Calculated properties

* Nd2O3 in P-3m1: DFT-PBEsol mean atomic volume 14.5 Å^3/atom; vs lab value: Nd2O3 (P321): volume 15.35 Å³/atom (diffraction)
* tetragonal LaOF in P4/nmm: DFT-r2SCAN mean atomic volume 16.1 Å^3/atom; vs lab value: volume 16.32 Å³/atom (diffraction)
* Tl2GeTeO6 in R3, no. 146: r2SCAN+rVV10 mean atomic volume 16.4 Å^3/atom
* LiPbCeBr6 in P-31c, no. 163: r2SCAN+U mean atomic volume 33.2 Å^3/atom
* cubic LAO in Pm-3m, no. 221, (001) biaxial strain, ε = +2%: PBEsol+D3(BJ) mean atomic volume 10.9 Å^3/atom; vs lab value: unstrained LaAlO3 (Pm-3m): volume 11.08 Å³/atom (diffraction)
* Sr7YbIr2O12 in R32: DFT-r2SCAN mean atomic volume 14.5 Å^3/atom
* FeSb2O6 in P312, no. 149: DFT-r2SCAN mean atomic volume 11.3 Å^3/atom
* Cs2Sn2Cl5I in Amm2, no. 38: MACE-MPA-0 (machine-learned potential) mean atomic volume 38.8 Å^3/atom
* sodium azide (NaN3) in P4/mmm, no. 123: SevenNet-l3i5+D3(BJ) (machine-learned potential) mean atomic volume 13.4 Å^3/atom
* YRh2 in Fd-3m, no. 227: vdW-DF3-opt2 mean atomic volume 17.5 Å^3/atom; vs lab value: volume 17.29 Å³/atom (diffraction)
* davemaoite (calcium metasilicate) in Pm-3m, no. 221, -1% [001] uniaxial strain: DFT-PBEsol mean atomic volume 9.1 Å^3/atom; vs lab value: unstrained CaSiO3 (P-1): volume 13.36 Å³/atom (diffraction)
* BaAg2SnSe3Te in P1: SevenNet-0 (machine-learned potential) mean atomic volume 30.8 Å^3/atom